According to r²SCAN, Na2CrCl4 in No. 14 has a largest atomic moment of 3.43 μB, a magnetisation of 0.00 T and a lead of parallel spins over the best other order of -3 meV per magnetic atom.
At the r²SCAN level, MgCu2-type BaRh2 shows a largest atomic moment of 0.30 μB, a magnetisation of 0.11 T, a size of the spin polarisation at Fermi level of 30 % and a lead of parallel spins over the best other order of 4 meV per magnetic atom.
According to r2SCAN+U, FeRe2O8 in No. 12 (remark: the magnetic order is undecided) has a largest atomic moment of 3.47 μB, a magnetisation of 0.26 T and a lead of parallel spins over the best other order of -1 meV per magnetic atom.
According to r2SCAN+rVV10, TiFeAs in No. 129 has a largest atomic moment of 2.61 μB, a magnetisation of 0.00 T, a size of the spin polarisation at Fermi level of 0.0 % and a lead of parallel spins over the best other order of -34 meV per magnetic atom.
At the GGA-PBE level, NaCrF3 in P-1 shows a largest atomic moment of 3.03 μB, a magnetisation of 0.68 T and a lead of parallel spins over the best other order of 2 meV per magnetic atom.
According to r2SCAN+U+rVV10, NiVBr6 in No. 148 (remark: the magnetic order is undecided) has a largest atomic moment of 1.61 μB, a magnetisation of 0.06 T, a size of the spin polarisation at Fermi level of 98 % and a lead of parallel spins over the best other order of -12 meV per magnetic atom.
At the r2SCAN+U+rVV10 level, VO in P-6m2 shows a largest atomic moment of 2.12 μB, a magnetisation of 0.00 T and a lead of parallel spins over the best other order of -471 meV per magnetic atom.
At the r²SCAN level, K2MnTiSe4 in I-4 shows a largest atomic moment of 4.24 μB, a magnetisation of 0.00 T and a lead of parallel spins over the best other order of -4 meV per magnetic atom.
At the r²SCAN level, Lu2VO5 in No. 12 shows a largest atomic moment of 0.70 μB, a magnetisation of 0.00 T and a lead of parallel spins over the best other order of -58.8 meV per magnetic atom.
At the r²SCAN level, HfV2S4 in No. 10 shows a largest atomic moment of 2.23 μB, a magnetisation of 0.00 T, a size of the spin polarisation at Fermi level of 0.0 % and a lead of parallel spins over the best other order of -238 meV per magnetic atom.
According to r²SCAN, Lu2CuO4 in No. 139 has a largest atomic moment of 0.48 μB, a magnetisation of 0.00 T and a lead of parallel spins over the best other order of -50 meV per magnetic atom.
According to r²SCAN, schafarzikite (FeSb2O4) has a largest atomic moment of 3.41 μB, a magnetisation of 0.00 T and a lead of parallel spins over the best other order of -18 meV per magnetic atom. In experiments on it, the ordered moment is 3.8 μB (for Fe, 4.2 K, neutron powder diffraction).